LiCa4B3N6 (space group Im-3m) by r2SCAN => K_0 92 GPa
Na9PTe3 (space group Pm-3m) by r2SCAN => K_0 22 GPa
Mn3B (space group I-4) by r2SCAN => K_0 133 GPa
TiNb3C3 (space group R3m) by PET-MAD-S 1.6 (machine-learned potential) => K_0 205 GPa
Rb3Ce2BiSe6 (space group C2/m) by r2SCAN+rVV10 => K_0 37 GPa
FeMoAl (space group P-3m1) by EAM (force field) (remark: not the ground state; doubtful: it relaxed to a cell whose proportions differ from the given one's by over 8%) => K_0 121 GPa
HgAlSCl (space group P3m1) by rVV10 => K_0 23 GPa
La3Si5 (space group P-62c) by r2SCAN => K_0 77 GPa
RbBSe3 (space group P21/c) by r2SCAN => K_0 16 GPa
Y3Re5In (space group P63/mmc) by r2SCAN => K_0 178 GPa
BaCu(SeO3)2 (space group C2/c) by r2SCAN => K_0 43 GPa
Pd2HfSb (space group P63/mmc) by r2SCAN => K_0 153 GPa
YNiSi (space group P4/nmm) by HSE06 => K_0 103 GPa
CaNiCuGa (space group R3m) by r2SCAN => K_0 70 GPa
In2Zr3OF12 (space group R-3m) by r2SCAN => K_0 60 GPa
orthorhombic LaGaO3 (space group Pnma) by rev-vdW-DF2, under hydrostatic pressure => K_0 163 GPa [experiment: bulk modulus 172 GPa (isothermal equation of state from diffraction to 2.2 GPa)]